DFT results

HISS predicts that Ni5Au2Rh4 [P-1] (in the Co2Rh4Ni5 lattice) has a DOS within ~0.4 eV of E_F of 0.313 states/eV per atom, a DOS spin polarization near E_F of -30.76 % and a maximum local spin moment of 1.027 μB.

r2SCAN gives ErSi on β-Ga2O3(100) an interface energy of -4.09 J m-2.

r²SCAN + spin-orbit coupling gives electrons as charge carriers in AsSeS [C2/m] (remark: The undoped crystal's own electrons and holes change the coefficient by 10 μV/K or more up to 10¹⁹ per cm³ at 600 K and up to 10²⁰ at 900 K, and the second set's often at heavier doping and lower temperature too. Those values hang on the gap, and on giving electrons and holes the same relaxation time. r2SCAN usually makes a gap too narrow. HSE06 gives these bands a gap of 0.69 eV) a max. power factor/τ (T = 300 K) of 6.2 ×10¹⁰ W/(m K² s), a max. power factor/τ (T = 600 K) of 20 ×10¹⁰ W/(m K² s) and a max. power factor/τ (T = 900 K) of 38 ×10¹⁰ W/(m K² s).

r²SCAN+rVV10 gives C18H12Cl2N2O4 [P-1] a mean atomic volume of 9.8 Å^3/atom. In experiments on C18H12Cl2N2O4 (P-1), the volume is 10.39 Å³/atom (293 K, diffraction).

HSE06 predicts that BiRbTe2 [R-3m] has a computed min. direct gap of 1.85 eV and a computed energy gap including spin-orbit interaction of 0.81 eV.

r²SCAN+rVV10 shifted to the HSE06 gap gives C11H15NO [P-1] a n(589 nm) at 49° from the a axis of 1.56, a principal refractive index at 589 nm (21° from b) of 1.73 and a n(589 nm) at 39° from c of 1.82.

r²SCAN+rVV10 gives Fe2CsS3 [Cmcm] (at a temperature of 600 K) a 50% quantile of the κ_L-weighted phonon frequency distribution of 49 cm⁻¹ and a 90% quantile of the κ_L-weighted phonon frequency distribution of 179 cm⁻¹.

r2SCAN gives GaSiO3 [P-31m] (at a temperature of 600 K) a force from third-order IFCs as % of that from second-order IFCs at classical thermal displacements of 15, a percentage share of four-phonon interactions in the scattering of heat-conducting phonons of 5 and an off-diagonal contribution to lattice thermal conductivity in percent of 4.